| Formula | Space group | System | Theory | Remark | Calculated band gap [eV] | expt. |
|---|---|---|---|---|---|---|
| AgIn5S8 | F-43m | - | r2SCAN | - | 0.5 | AgIn5S8 (cubic spinel, Fd-3m): band gap = 1.8 eV (300 K, direct) |
| V3Ti3ScMgN8 | R-3m | - | r2SCAN | - | 0.0 | - |
| BeCa3N2O | P4/mmm | - | LDA | - | 1.2 | - |
| SrCaZnAs2 (strontium calcium zinc arsenide) | Cmc2_1 | -0.8% (100) biaxial strain | DD-r²SCANH | - | 1.5 | - |
| SnMgSeO6 | P312 | - | r²SCANh | - | 3.3 | - |
| CaMo2O4 (calcium molybdenum oxide) | I4_1/amd | - | HSE06 | - | 2.3 | - |
| SrBr2 | P42/mnm | - | HSE06 | - | 5.6 | - |
| VSnPtSe6 (vanadium tin platinum selenide) | Cm | - | PBEsol+DMFT | - | 0.0 | - |
| CaSn5Te6 | C2/m | - | HSE06 | - | 0.6 | - |
| BiO2 | C2/c | - | HISS | - | 3.2 | optical gap = 2.0 eV (at an unstated temperature) |
| Na2TiWO6 (sodium titanium tungsten oxide) | P4mm | - | HSE06 | - | 3.0 | - |
| Li5NaH4At2 | C222 | - | HSE06 | - | 3.9 | - |
| BiSb3O8 | C2 | +3% (001) biaxial strain | PBEsol+D3(BJ) | - | 2.3 | - |
| LaAlS2 | P21/m | - | DD-r²SCANH | - | 1.4 | - |
| Bi2DyO4Br | P4/mmm | - | r2SCAN | 4f levels left out | 1.8 | - |
| SbAsTe2Se | Cm | - | HSE06+D3(BJ) | - | 0.6 | - |